First-principles data

tetragonal KO<sub>3</sub> (No. 140) was studied in PBEsol with spin-orbit coupling in second variation (remark: hardly tested for such a crystal), where its orbital moment of the most magnetic atom in PBEsol equals 0.00 μB.

A C<sub>i</sub> center in melt-quenched amorphous Al<sub>2</sub>SiO<sub>5</sub> (site average) was studied in HSE06 hybrid DFT (remark: this method failed its lab check; a learned potential made the glass; HSE06 spreads holes too much in silica), where its effective correlation energy U (charge +1) equals -0.69 eV, its effective correlation energy U (charge 0) equals 1.41 eV and its effective correlation energy U (charge -1) equals 0.55 eV.

Within r2SCAN meta-GGA, orthorhombic CaYIr<sub>2</sub>Ge<sub>4</sub> (No. 71) is found to have a permittivity at 633 nm (ε1) of 2.9 and a permittivity at 633 nm (ε2) of 15.

cubic ordered In<sub>1.5</sub>Ga<sub>0.5</sub>F<sub>3</sub> (No. 225) was studied in r2SCAN meta-GGA, where its electrons per atom (filled shells, In 5s) equals 1.8, its band centre from the valence band top (filled shells, In 5s) equals -2.22 eV, its electrons per atom (filled shells, In 5p) equals 0.5, its band centre from the valence band top (filled shells, In 5p) equals -4.36 eV, its electrons per atom (filled shells, Ga 4s) equals 0.4 and its band centre from the valence band top (filled shells, Ga 4s) equals -7.74 eV.

Within r²SCAN with spin–orbit coupling, triclinic Ag<sub>2</sub>Mo<sub>2</sub>O<sub>7</sub> is found to have a undoped conductivity over relaxation time (best conducting, 900 K) of 6.2e-05 ×10¹⁸ per Ω m s, a undoped conductivity over relaxation time (second, 900 K) of 3.6e-05 ×10¹⁸ per Ω m s and a undoped conductivity over relaxation time (third, 900 K) of 1.4e-05 ×10¹⁸ per Ω m s.

Within PET-MAD, anharmonic (SCPH), static frequency at 300 K, on a structure that the potential relaxed and DFT didn't, hexagonal TiTa<sub>4</sub>B<sub>10</sub> (No. 191) (temperature: 300) is found to have a static frequency of the lowest optical mode at Γ at 300 K by SCPH in a learned potential of 82 cm⁻¹.

tetragonal Mn<sub>7</sub>ZnN<sub>2</sub> (No. 123) was studied in r2SCAN meta-GGA, where its net moment equals 1.15 μB per atom.

Within r²SCAN+rVV10, tetragonal SrCa<sub>2</sub>InN (No. 123) is found to have a plasma frequency of 2.44 eV, a rms Fermi velocity of 3.67 ×10⁵ m/s, a resistivity times mean free path of 31.9 ×10⁻¹⁶ Ω m², a lowest plasma frequency of 2.43 eV, a highest plasma frequency of 2.45 eV and a resistivity times mean free path along best axis of 31.4 ×10⁻¹⁶ Ω m².

Na2LiPbBr5 (Cmc21) was studied in r²SCAN+rVV10, where its field gradient Vzz (Li) equals 0.053 ×10²¹ V/m², its field gradient's asymmetry (Li) equals 0.68, its quadrupole coupling size (Li) equals 0.051 MHz, its highest NQR line (Li) equals 0.027 MHz, its field gradient Vzz (Pb) equals 3.49 ×10²¹ V/m² and its field gradient's asymmetry (Pb) equals 0.04.

trigonal GeSb<sub>4</sub>S<sub>7</sub> (No. 164) was studied in r²SCAN+rVV10, where its energy above hull equals 87 meV/atom, its cohesive energy equals 3.30 eV/atom, its density equals 4.61 g/cm³ and its formation energy with spin-orbit coupling equals -0.224 eV/atom.

the orthorhombic ZrAuZnSn (0 0 1) surface (No. 47) (outermost layer ZrSn, subsurface AuZn) was studied in r2SCAN meta-GGA, where its work function equals 3.72 eV.

P63mc MoN(11-20) on Fd-3m Mg2GeO4(111) was studied in r²SCAN+rVV10, where its shortest distance across equals 2.03 Å and its interface dipole equals -0.97 eV.

P63/mmc Er(10-10) on I4/mmm Ba2ZrS4(001) was studied in r²SCAN+rVV10 with HSE06 band edges (remark: this method failed a lab check: a barrier's change between two metals on one substrate; 4f levels left out), where its electron barrier equals -1.23 eV and its hole barrier equals 2.60 eV.

Within HLE17, Ag2CdGeSe2S2 (P1) (remark: doubtful) is found to have a hole mass (harmonic mean over directions) of 0.579 m_e.

Within HSE06 hybrid DFT, triclinic TiO (No. 1) is found to have a calculated band gap of 0.64 eV.

tetragonal CuAlTe<sub>2</sub> (No. 122) ((001) in-plane biaxial strain of -0.8%) was studied in DFT (PBEsol), where its lowest optical phonon at the zone centre (negative if imaginary) equals 56.81 cm⁻¹.

Ba2PdScO6 (Fm-3m) was studied in r2SCAN meta-GGA, where its shear modulus equals 88.1 GPa, its Young's modulus equals 221 GPa, its Poisson ratio equals 0.26, its density equals 6.42 g/cm³, its hydrostatic bulk modulus equals 150 GPa and its universal anisotropy index equals 0.01.

Within r²SCAN+rVV10, the F-43m GaSb(111)A/P-3m1 BaMg<sub>2</sub>Bi<sub>2</sub>(0001) interface, coincidence cell 2 is found to have a work of separation of 0.843 J/m², a shortest distance across of 2.92 Å and an interface dipole of 0.527 eV.

Within r2SCAN meta-GGA, a V<sub>O</sub><sup>0</sup> center in monoclinic Sc<sub>2</sub>O<sub>3</sub> (under O-rich conditions, 4i site with fractional coordinates 0.29, 0, 0.38) is found to have a unrelaxed formation energy of 6.71 eV and a change of net moment of 0.0 μB.

Within r²SCAN+rVV10, orthorhombic NiSe<sub>2</sub> (No. 62) is found to have a volume of 18.2 Å³ per atom. When NiSe2 (Pa-3) is measured, the volume is 17.67 Å³/atom (diffraction).

Na2MgMnF6 (P21/c) was studied in r²SCAN+U, where its calculated band gap equals 4.16 eV.

An Au<sub>Pb</sub> center in altaite (PbTe) (on 1 of 16 sublattice sites) was studied in r2SCAN meta-GGA, where its lattice constant a equals 6.483 Å, its mean distance from the doped site to its 6 nearest neighbours equals 3.087 Å and its change in volume per atom equals -2.389 %.

Within r²SCAN+rVV10 with HSE06 band edges, a V<sub>Ti</sub> center in triclinic CuTiPSe<sub>5</sub> (No. 2) (2i site, fractional coordinates 0.23, 0.5, 0.5, growth regime where this defect forms most readily) (remark: further charges may be stable) is found to have a formation energy with Fermi level at valence band top (charge +2) of 1.52 eV, a formation energy with Fermi level at valence band top (charge +1) of 1.46 eV, a formation energy with Fermi level at valence band top (charge 0) of 1.72 eV, a formation energy with Fermi level at valence band top (charge -1) of 2.49 eV, a formation energy with Fermi level at valence band top (charge -2) of 2.88 eV and a formation energy with Fermi level at valence band top (charge -3) of 3.81 eV.

(NH4)2PdBr6 (Fm-3m) was studied in HSE06 hybrid DFT, where its calculated least direct gap equals 1.20 eV and its calculated band gap with spin-orbit coupling equals 1.11 eV.